When Au8 In1 in I4/mmm is calculated with PET-OMat-S (machine-learned potential), the incompressibility is 124 GPa. When L12 La3In in Pm-3m is calculated with r2SCAN meta-GGA, the incompressibility is 36 GPa. When Ag2 As1 In1 Se4 in P1 is calculated with r²SCAN+rVV10, the incompressibility is 41 GPa. When Bi5 Gd3 O12 in I-43m is calculated with r2SCAN meta-GGA, the incompressibility is 66 GPa. We ran r²SCAN, Reuss's bound at 300 K on skutterudite rhodium triantimonide and found that its incompressibility is 94 GPa. Experimentally, it has a bulk modulus of 95 GPa (skutterudite). We ran r²SCAN+rVV10 on I1 Nb1 Se1 in R3m and found that its incompressibility is 46 GPa. When Ir1 Mo3 in Pm-3n is calculated with DFT-LDA, the incompressibility is 320 GPa. When MgCr2O4 in Cmcm is calculated with r²SCAN+U, Reuss's bound at 300 K, the incompressibility is 192 GPa. Experimentally, it has a bulk modulus of 185.4 GPa (with its pressure derivative fixed at 4, by x-ray diffraction under pressure). We ran DFT (PBEsol) on Al4 As4 Cd1 Se1 in R3m and found that its incompressibility is 68 GPa. When As1 Ca1 Pt3 in P4/nmm is calculated with r2SCAN meta-GGA, the incompressibility is 142 GPa. We ran r2SCAN meta-GGA on Bi2 O6 Pd1 Zn1 in R3 and found that its incompressibility is 116 GPa. We ran r²SCAN+rVV10 on Ge1 S3 Sn1 in P21/c and found that its incompressibility is 19 GPa. We ran r2SCAN meta-GGA on Co1 Pt1 Zn1 Zr1 in F-43m and found that its incompressibility is 165 GPa. When C6 Nb5 Ti1 in C2/m is calculated with r2SCAN meta-GGA, the incompressibility is 305 GPa. We ran r²SCAN+rVV10 on B2 Li4 O5 in Pca21 and found that its incompressibility is 40 GPa. When FePd2 in I4/mmm is calculated with r2SCAN meta-GGA, the incompressibility is 170 GPa.